Benchmark for c-BN

### Shear modulus
| source | value | notes |
|---|---|---|
| GFN1-xTB (tight binding) | 359.4 GPa | calculated |
| r2SCAN | 403 GPa | calculated |
| r2SCAN+D4 | 408 GPa | calculated |
| rVV10 | 374 GPa | calculated |
| vdW-DF2 | 365 GPa | calculated |
| HSE06 | 413 GPa | calculated |
| PBEsol | 388.5 GPa | calculated |
| PBE+D3 | 389.7 GPa | calculated |
| LDA | 405.2 GPa | calculated |
| r2SCAN+rVV10 | 405 GPa | calculated |
| PET-OMat-S+D3(BJ) (machine-learned potential) | 364.7 GPa | calculated |
| revPBE | 373 GPa | calculated |
| PBE0 | 413 GPa | calculated |
| PBE | 381.6 GPa | calculated |
| experiment | 405 GPa | cubic (c-BN) |
| experiment | 399 GPa | zincblende, single crystal, Brillouin scattering |

### Transverse speed of sound
| source | value | notes |
|---|---|---|
| PET-OMAD-S+D3(BJ) (machine-learned potential) | 9.808 km/s | calculated |
| GFN1-xTB (tight binding) | 10.13 km/s | calculated |
| SevenNet-0 (machine-learned potential) | 8.272 km/s | calculated |
| rev-vdW-DF2 | 10.51 km/s | calculated |
| PBEsol | 10.52 km/s | calculated |
| LDA | 10.63 km/s | calculated |
| PBE+D3 | 10.57 km/s | calculated |
| PET-OMAD-S (machine-learned potential) | 9.788 km/s | calculated |
| PBEsol+D3(BJ) | 10.56 km/s | calculated |
| PBE | 10.5 km/s | calculated |
| r2SCAN | 10.73 km/s | calculated |
| PET-OMat-S+D3(BJ) (machine-learned potential) | 10.18 km/s | calculated |
| MACE-MPA-0 (machine-learned potential) | 9.459 km/s | calculated |
| LAK | 10.9 km/s | calculated |
| experiment | 10780 m/s, or 10.78 km/s | zincblende, orientational average, from measured elastic moduli |
| experiment | 11200 m/s, or 11.2 km/s | zinc blende, orientational average, inelastic X-ray scattering |

### Heat capacity at 300 K
| source | value | notes |
|---|---|---|
| PBE | 16.56 J/(K mol BN) | calculated |
| LDA | 15.74 J/(K mol BN) | calculated |
| r2SCAN | 15.96 J/(K mol BN) | calculated |
| PET-OMAD-S (machine-learned potential) | 17.08 J/(K mol BN) | calculated |
| PBEsol | 16.22 J/(K mol BN) | calculated |
| r2SCAN, quasi-harmonic to first order, at constant pressure, with the electrons' part, if any | 16.2 J/(K mol BN) | calculated |
| experiment | 15.6 J/(mol K) | heat capacity, cubic |
| experiment | 16.6 J/(mol K) | heat capacity, cubic (β) |
| experiment | 15.97 J/(mol K) | heat capacity, cubic (zincblende), 300 K |
| experiment | 16.03 J/(mol K) | heat capacity, c-BN (zincblende), 300 K |

### C44
| source | value | notes |
|---|---|---|
| PBE | 443.9 GPa | calculated |
| PBEsol | 457.4 GPa | calculated |
| rev-vdW-DF2 | 447.1 GPa | calculated |
| r2SCAN | 467 GPa | calculated |
| PBE0 | 482 GPa | calculated |
| HSE06 | 482 GPa | calculated |
| r2SCAN0 | 495 GPa | calculated |
| BEEF-vdW | 442 GPa | calculated |
| revPBE | 431 GPa | calculated |
| HSEsol | 491 GPa | calculated |
| r2SCAN+rVV10 | 470 GPa | calculated |
| LDA | 474.7 GPa | calculated |
| MACE-MPA-0 (machine-learned potential) | 353.6 GPa | calculated |
| optB88-vdW | 442 GPa | calculated |
| experiment | 480 GPa | cubic |